DFT results

Hg0.1875Cd0.75Mg0.0625Te/Hg0.6875Zn0.3125Te heterojunction, pseudomorphic on CdTe(001) by HSE06 with spin–orbit coupling → barrier height for electrons going from Hg0.1875Cd0.75Mg0.0625Te to Hg0.6875Zn0.3125Te -0.497 eV, barrier height for holes going from Hg0.1875Cd0.75Mg0.0625Te to Hg0.6875Zn0.3125Te -0.336 eV, calculated band gap of Hg0.1875Cd0.75Mg0.0625Te 1.009 eV, calculated band gap of Hg0.6875Zn0.3125Te 0.176 eV
monoclinic CuAlSeS (Cc, No. 9), at 600 K by r2SCAN → phonon frequency below which 50% of the heat is carried 35 cm^-1, phonon frequency below which 90% of the heat is carried 65 cm^-1
monoclinic YScBr3 (C2/m, No. 12) by r2SCAN+rVV10 → minimum Sc–Br interatomic distance 2.78 angstrom, minimum Y–Br interatomic distance 2.80 angstrom
monoclinic Ba2GeSbAs (P21/m, No. 11) by r2SCAN+rVV10 → L* 64, CIE a* 0.00, CIELAB b* -4, chroma C* 4
tetragonal Ag2GaBS4 (I-4, No. 82) by AFQMC on cohesion (with the RPA's size correction) → auxiliary-field QMC cohesive energy E_coh 3.86 eV per atom, relative correlation contribution to the cohesive energy 42 %
monoclinic Y23AgAl8O48 (Pm, No. 6) by r2SCAN → shear modulus 66 GPa, tensile modulus 171 GPa
Fddd BaAu2P4(011) on Fd-3m Si(111) by r2SCAN+rVV10 → shortest distance across the interface 2.23 angstrom
orthorhombic LaFeO3 by PBEsol → heat of formation -2.5 eV per atom [observed: formation enthalpy = -1351 kJ/mol (compiled experimental thermochemistry)]
monoclinic Pb2HgSnTe4 (P2/m, No. 10) by SevenNet-l3i5 (machine-learned potential) (remark: without LO-TO splitting) → maximum zone-center phonon frequency (no LO-TO splitting) 106 cm^-1
orthorhombic SrBi2S4 (Pnma, No. 62) by r2SCAN+rVV10 → electron mass parallel to the b-axis 0.37 m₀, electron mass parallel to the c-axis 0.91 m₀, me*[100] 6.1 m₀
trigonal ordered Rb0.5K1.5NaAs (P3m1, No. 156) by MACE-MPA-0 (machine-learned potential) → heat of formation -0.4 eV per atom
Fm-3m Cu(100) on P-4m2 AlGaAs2(001) [zincblende (100)] by r2SCAN+rVV10 → shortest distance across the interface 2.42 angstrom, interface dipole 0.17 eV
K2Dy4Cu4Se9 (C2/m) by r2SCAN → heat of formation -1.5 eV per atom
C6H4F2 (P21/c) by r2SCAN+rVV10 → calculated Eg 4.2 eV
ZrIrSn (P-62c) by r2SCAN → Drude plasma frequency 1.78 eV, rms band velocity at the Fermi level 2.31 ×10⁵ m/s, ρ0λ product 38.5 ×10⁻¹⁶ Ω m², lowest Drude plasma frequency 1.11 eV, max. plasma freq. 2.66 eV, product of resistivity and electron mean free path along the most favourable axis 18.7 ×10⁻¹⁶ Ω m²
orthorhombic ordered Ta0.5Nb0.5As0.5P0.5 (Pmm2, No. 25) by HSE06 → softest optical mode frequency at q = 0 (negative if unstable) 74.08 cm^-1
ScFe2Pd8 (C2/m) by r2SCAN with spin–orbit coupling → m_orb(Fe) for M ∥ [0.21 0 1] 0.050 μ_B
monoclinic Sr2AuBiO6 (C2/m, No. 12) by HSEsol → calculated Eg 2.8 eV
triclinic C12H14I6N2 (P-1, No. 2) by r2SCAN+rVV10 → elastic modulus c24 -1.5 GPa, elastic modulus c25 0.0 GPa, elastic modulus c26 -0.8 GPa, elastic modulus c34 -15.1 GPa, elastic modulus c35 0.7 GPa, elastic modulus c36 0.3 GPa
BaAs3 (C2/m), holes by r2SCAN with spin–orbit coupling (remark: The undoped crystal's own electrons and holes change the coefficient by 10 μV/K or more up to 10²⁰ per cm³ at 300 K, up to 10²⁰ at 600 K and up to 10²⁰ at 900 K, and the second set's often at heavier doping and lower temperature too. Those values, of which some even have their sign reversed, hang on the overlap, and on giving electrons and holes the same relaxation time. r2SCAN can close a real gap) → S at carrier concentration 1e+18 cm⁻³ and T = 900 K -14 μV K⁻¹, S at carrier concentration 1e+19 cm⁻³ and T = 900 K -11 μV K⁻¹, S at carrier concentration 1e+20 cm⁻³ and T = 900 K 16 μV K⁻¹, S at carrier concentration 1e+21 cm⁻³ and T = 900 K 31 μV K⁻¹
rhombohedral ScWN3 (R3c, No. 161), V_N, in equilibrium with the phases into which the crystal would decompose by r2SCAN with HSE06 band edges (remark: further charges may be stable) → charge-state +3 formation energy (EF at the VB maximum) -3.87 eV, charge-state +1 formation energy (EF at the VB maximum) 0.79 eV
monoclinic Ba5AuO (C2/c, No. 15) by r2SCAN → calculated Eg 0.0 eV
orthorhombic CuGeON (Pmc21, No. 26), hole carriers by HSE06 with spin–orbit coupling → largest ratio of power factor to scattering time at 300 K 8.1 ×10¹⁰ W/(m K² s), largest ratio of power factor to scattering time at 600 K 17 ×10¹⁰ W/(m K² s), largest ratio of power factor to scattering time at 900 K 25 ×10¹⁰ W/(m K² s)
monoclinic ordered SrPt3Sn0.5Si0.5 (C2/m, No. 12) by r2SCAN → L* 78, CIE a* 1, CIELAB b* 0.00, chroma C* 1
MgZn2O3 (P3m1), at 20 GPa by PBEsol → softest optical mode frequency at q = 0 (negative if unstable) 48.12 cm^-1, lattice thermal conductivity at 300 K, averaged over x, y and z 18.22 W/(m·K), κph(300 K) perpendicular to the c axis 20.17 W/(m·K), c-axis lattice thermal conductivity at 300 K 14.31 W/(m·K), Tr(κL)/3 at 300 K with zero isotopic mass variance 18.93 W/(m·K)
orthorhombic Li2PdP2O7 (Imma, No. 74), at 600 K by r2SCAN → upper cut-off frequency enclosing 50% of the integrated spectral thermal conductivity κ(ω) for 100 nm grains 62 cm^-1, upper cut-off frequency enclosing 90% of the integrated spectral thermal conductivity κ(ω) for 100 nm grains 284 cm^-1
Ru7IrO16 (Immm), (001) surface, ending in Ru2O4 over Ru2O4 and Ru2O4 and, on the other side, ending in RuIrO4 over Ru2O4 by r2SCAN → average surface energy of the two slab faces 2.19 J/m^2, tensile surface stress averaged over both faces and all in-plane directions -0.8 N/m
monoclinic ZrVO4F (C2/m, No. 12), CB electrons by HSE06 with spin–orbit coupling → largest ratio of power factor to scattering time at 300 K 5.8 ×10¹⁰ W/(m K² s), largest ratio of power factor to scattering time at 600 K 15 ×10¹⁰ W/(m K² s), largest ratio of power factor to scattering time at 900 K 21 ×10¹⁰ W/(m K² s)
orthorhombic YPS (Pnma, No. 62), V_P by r2SCAN with HSE06 band edges → E(+/0) - E_VBM 0.32 eV, E_CBM - E(+/0) 0.58 eV, E(0/-) - E_VBM 0.45 eV, E_CBM - E(0/-) 0.45 eV
α-LiAlO2 (R-3m, No. 166) by r2SCAN → highest lattice vibrational frequency 856 cm^-1, maximum longitudinal phonon frequency at the Gamma point 856 cm^-1, phonon band center 459 cm^-1, Debye temperature from the mean phonon frequency 880 K, width of the largest phonon bandgap 0 cm^-1, zero-point energy (ZPE) 85.3 meV atom⁻¹ [observed: LiAlO2 (phase not stated): Debye temperature = 676 K (calorimetric, low-temperature heat capacity)]
orthorhombic Ga2S3 (Imm2, No. 44), P_S, site 4d at 0 0.33 0.24, in the growth that favours it most by r2SCAN with HSE06 band edges (remark: further charges may be stable) → formation energy for EF in the middle of the band gap 0.58 eV
rhombohedral HgZrF6 (R-3, No. 148) by r2SCAN (remark: doubtful: it relaxed to a cell whose proportions differ from the given one's by over 8%; without LO-TO splitting) → maximum zone-center phonon frequency (no LO-TO splitting) 607 cm^-1